We ran HSE06 on Na3Er2TmO6 [C2/m, #12] (remark: 4f levels left out) and found that its calculated Eg is 5.89 eV.
When Cd2ZnS3 [Cmc21, #36] is calculated with HSE06, the calculated Eg is 2.54 eV.
When BaHoAgSe3 [Cmcm, #63] is calculated with HSE06 (remark: 4f levels left out), the calculated Eg is 2.03 eV.
We ran PBEsol on Ti2W2AlC3 [P63/mmc, #194] and found that its calculated Eg is 0.00 eV.
When Zn2In2GaGe [P1, #1] (+1.6% (001) biaxial strain) is calculated with HSE06, the calculated Eg is 0.00 eV.
We ran HSE06 on C12H12CdCl2N4 [P-1] and found that its calculated Eg is 4.51 eV.
We ran HSE06 on BaDy2CoO5 [Pnma, #62] (remark: 4f levels left out) and found that its calculated Eg is 3.85 eV.
We ran HSE06 on Sr2LaRuO6 [R-3, #148] (remark: not the ground state) and found that its calculated Eg is 2.34 eV.
We ran HSE06 on BaSr2SnSe4 [Imma] and found that its calculated Eg is 2.46 eV.
We ran HSE06 on Pt2HfO6 [C2/m] and found that its calculated Eg is 3.26 eV.
We ran HSE06 on Th2N2Po [I4/mmm, #139] and found that its calculated Eg is 1.97 eV.
When Ga2Te2S [Cc, #9] is calculated with HSE06, the calculated Eg is 1.08 eV.
When a (010)-oriented surface of InGaAl3Sb5 [Imm2, #44] (thickness t = 6.6 Å) is calculated with PBEsol, the calculated Eg is 0.00 eV.
We ran HSE06 on InGaBSb3 [Cm, #8] (remark: doubtful) and found that its calculated Eg is 0.33 eV.
When unstrained Ga2S3 (Cc) is measured, the band gap is 3.2 eV. We ran SCAN+rVV10 on monoclinic gallium(III) sulfide [Cc, #9] (+2.4% (001) biaxial strain) and found that its calculated Eg is 2.24 eV.
We ran HSE06 on Cu2SiTe4 [P-42m] and found that its calculated Eg is 0.00 eV.
We ran DD-r2SCANH on GaAl3P2Sb2 [Cm] (+3% biaxial strain in the (001) plane, other dimensions held) and found that its calculated Eg is 0.95 eV.
Measurements on CdSe0.8Te0.2 (alloy, P63mc) find a band gap of 1.56 eV (film, optical absorption). We ran r2SCAN on ordered CdSe0.8Te0.2 [R-3m, #166] and found that its calculated Eg is 0.00 eV.
We ran HSE06 on RbVN2 [Fd-3m, #227] and found that its calculated Eg is 1.32 eV.
We ran HSE06 on SrCaSnN [Cmcm, #63] and found that its calculated Eg is 0.00 eV.
When a chemically disordered alloy of Sr6YMn0.25Sc0.75(BO3)6 [P-1, #2] is calculated with HSE06, the calculated Eg is 3.00 eV.
When W3NbC2N2 [Pmm2, #25] is calculated with PBEsol+DMFT, the calculated Eg is 0.00 eV.
We ran HSE06 on BaCu2SiTe4 [I222, #23] and found that its calculated Eg is 0.55 eV.
When Na4Tb3BiS8 [R-3m] is calculated with HSE06 (remark: 4f levels left out), the calculated Eg is 3.12 eV.